According to r²SCAN with HSE06 band edges, a vacancy on the O sublattice (V$_{\mathrm{O}}$) in Zn$_{3}$Mo$_{2}$O$_{9}$ (zinc molybdenum oxide) (P2$_{1}$/m) (site 2e at 0.34 0.25 0.74) (remark: further charges may be stable) has a number of unpaired electrons per defect of charge +2 of 0.00, a number of unpaired electrons per defect of charge 0 of 0.00 and a number of unpaired electrons per defect of charge -1 of 1. According to r²SCAN+rVV10, BaLa2Te3 (Immm) has an average QTAIM charge of Ba of 1.26 e, an average QTAIM charge of La of 1.56 e and an average QTAIM charge of Te of -1.46 e. At the r²SCAN with independent particles and HSE06's gap, at long wavelengths level, La$_{3}$YO$_{6}$ (lanthanum yttrium oxide) (Ia$\bar{3}$) (gap: HSE06, wavelength: 589, thickness: 500) shows an independent-particle refractive index in the long-wavelength limit of 1.935 and a Δn(ω→0) in the IPA of 0.000. At the HSE06+SOC level, electron carriers in Y-Cu-Pb compound YCuPb (P6$_{3}$mc) shows an absolute Seebeck coefficient S(T = 900 K) at doping level N = 1e+18 cm⁻³ of -34 μV/K, an absolute Seebeck coefficient S(T = 900 K) at doping level N = 1e+19 cm⁻³ of -34 μV/K, an absolute Seebeck coefficient S(T = 900 K) at doping level N = 1e+20 cm⁻³ of -36 μV/K and an absolute Seebeck coefficient S(T = 900 K) at doping level N = 1e+21 cm⁻³ of -39 μV/K. According to r2SCAN meta-GGA, the Ta-Nb-Fe compound Ta$_{2}$NbFe$_{9}$ (R$\bar{3}$m) has a bulk modulus K of 181 GPa. According to r2SCAN meta-GGA, NdAl2Ge2 (P-3m1) has an interband imaginary permittivity ε″ at 0.5 eV of 2.0, an interband imaginary permittivity ε″ at 0.75 eV of 13, an interband imaginary permittivity ε″ at 1 eV of 27, an interband imaginary permittivity ε″ at 1.25 eV of 16, an interband imaginary permittivity ε″ at 1.5 eV of 14 and an interband imaginary permittivity ε″ at 2 eV of 13. At the HSE06 hybrid DFT level, a neutral In vacancy in InGa2Al3P6 (P3m1) (48-atom cell) (remark: doubtful: the moment doesn't fit the electron count, so bands are partly filled on this k-mesh) shows a theoretical largest gap near E$_{F}$ of 1.180 eV, a theoretical E$_{gap}$ (HOMO-LUMO) of 0.000 eV, a net spin magnetic moment per cell of 1.5 μB and a max. atomic spin moment m$_{s}$ of 0.339 μB. According to r2SCAN meta-GGA, TiSnPtSe$_{6}$ (titanium tin platinum selenide) (P3m1) (remark: doubtful: it includes the strain energy of another functional's geometry) has a formation energy per atom of -0.70 eV per atom. At the r²SCAN+rVV10 level, (Ta$_{2}$O$_{5}$)$_{0.409}$(TiO$_{2}$)$_{0.54}$(Nb$_{2}$O$_{5}$)$_{0.051}$ glass (remark: a learned potential made the glass; this method failed its lab check; its conductivities tend to be low) shows an Allen-Feldman thermal conductivity at 100 K of 0.380 W m⁻¹ K⁻¹, an Allen-Feldman thermal conductivity at 150 K of 0.529 W m⁻¹ K⁻¹, an Allen-Feldman thermal conductivity at 200 K of 0.638 W m⁻¹ K⁻¹, an Allen-Feldman thermal conductivity at 250 K of 0.718 W m⁻¹ K⁻¹, an Allen-Feldman thermal conductivity at 400 K of 0.854 W m⁻¹ K⁻¹ and an Allen-Feldman thermal conductivity at 500 K of 0.899 W m⁻¹ K⁻¹. At the r²SCAN+rVV10 level, I4/mcm Ta5Si3(101) on P63/mmc LiNbO2(0001) shows a shortest distance across the interface of 2.06 Å and an interfacial dipole shift of 3.02 eV. At the GGA-PBEsol level, perovskite-type YRh$_{3}$B (Pm$\bar{3}$m) shows an average volume per atom of 14.3 Å^3/atom. As measured, it has a volume of 14.44 Å³/atom (diffraction). At the r2SCAN meta-GGA level, TiMoSi (titanium molybdenum silicide) (Pnma) shows an elastic constant C$_{11}$ of 321 GPa, an elastic constant C$_{12}$ of 155 GPa, an elastic constant C$_{13}$ of 107 GPa, an elastic constant C$_{22}$ of 270 GPa, an elastic constant C$_{23}$ of 125 GPa and an elastic constant C$_{33}$ of 400 GPa. According to HSE06 hybrid DFT, Ti3Ir2Pt (P4/mmm) (+2.4% biaxial strain in the (001) plane) has a lowest q = 0 optical phonon frequency ν$_{opt}$ (minus sign if imaginary) of 52.78 cm^-1. At the r²SCAN with HSE06's shift level, melt-quenched amorphous Si0.7Al0.18B0.12O1.32N0.35 (remark: a learned potential made the glass) shows a theoretical E$_{Tauc}$ of 5.94 eV and a RI at 633 nm of 1.595. At the PET-MAD-S 1.6 (machine-learned potential) level, the Sr-Mg-Zn-Ga compound SrMgZnGa$_{2}$ (I$\bar{4}$m2) (+1.5% biaxial strain in the (110) plane, other dimensions held) (remark: without LO-TO splitting) shows a top zone-centre optical mode of 236 cm^-1. At the r2SCAN meta-GGA level, the Sc-Mg-Ni compound Sc$_{9}$Mg$_{5}$Ni$_{4}$ (P4/mmm) shows an average QTAIM charge of Sc of 1.24 e and an average QTAIM charge of Ni of -2.78 e. According to r2SCAN meta-GGA, Ba$_{4}$SnGe$_{3}$O$_{12}$ (P1) has a D$_{calc}$ of 5.145 g/cm³, a mean nearest-neighbour distance of 1.957 Å, a length of lattice vector a of 4.522 Å, a cell length b of 5.866 Å, a unit-cell parameter c of 13.12 Å and a mean separation ⟨d⟩ between germanium and its 4 closest neighbors of 1.773 Å. According to r2SCAN meta-GGA, LaNb$_{2}$Ge$_{2}$ (lanthanum niobium germanide) (I4/mmm) has a V$_{zz}$(La) of -9.15 ×10²¹ V/m², a η of the EFG at La of 0.00, a La quadrupolar coupling magnitude of 45.6 MHz, a maximum lanthanum nuclear quadrupole resonance (NQR) frequency of 9.76 MHz, a V$_{zz}$(Nb) of 2.88 ×10²¹ V/m² and a η of the EFG at Nb of 0.00. At the r2SCAN meta-GGA level, CsRbOsF6 (P312) shows a mean Bader basin volume V$_{Bader}$ of Cs of 38.3 Å3, a mean Bader basin volume V$_{Bader}$ of Rb of 26.2 Å3, a mean Bader basin volume V$_{Bader}$ of Os of 12.2 Å3 and a mean Bader basin volume V$_{Bader}$ of F of 17.2 Å3. According to r²SCAN+rVV10, cesium hexachloroosmate (I4/mmm) has a V$_{zz}$(Cs) of -1.51 ×10²¹ V/m², a η of the EFG at Cs of 0.48, a Cs quadrupolar coupling magnitude of 0.125 MHz and a maximum cesium nuclear quadrupole resonance (NQR) frequency of 0.026 MHz. According to r2SCAN meta-GGA, ε-tungsten semicarbide (at 600 K) (remark: metallic, and in good metals electrons carry most of the heat; by r2SCAN, their part is 16 W/(m K) at 300 K; the lattice part leaves out scattering by electrons, so may be too high) has a κ$_{ph}$ of 6.2 W m⁻¹ K⁻¹, a lattice thermal conductivity without isotope scattering of 6.4 W m⁻¹ K⁻¹, a κ$_{L}$ at 100 nm grain size of 4.7 W m⁻¹ K⁻¹, a lattice component of thermal diffusivity of 2.0 mm²/s, a volumetric specific heat at constant volume of 3.09 MJ/(m³ K) and a heat-capacity-weighted phonon–phonon linewidth in per cent of frequency of 0.81. According to PET-OMAD-S (machine-learned potential), PdAuZn (I4mm) has a lowest q = 0 optical phonon frequency ν$_{opt}$ (minus sign if imaginary) of 100.4 cm^-1. According to r2SCAN meta-GGA, La$_{2}$FeNiSi$_{4}$ (lanthanum iron nickel silicide) (Amm2) has a Drude plasma energy ħΩ_p of 2.05 eV, an rms Fermi velocity ⟨v_F²⟩^(1/2) of 2.35 ×10⁵ m/s, a ρλ of 31.4 ×10⁻¹⁶ Ω m², a lowest plasma frequency ω$_{p}$ of 2.02 eV, a largest intraband plasma frequency of 2.10 eV and a resistivity scaling figure of merit ρλ for the best axis of 30.0 ×10⁻¹⁶ Ω m². According to r²SCAN+SOC, barium zincate (P3$_{1}$21) has a spin-orbit-induced spin splitting in the valence band of 16 meV and a conduction band spin-splitting energy of 0.00 meV.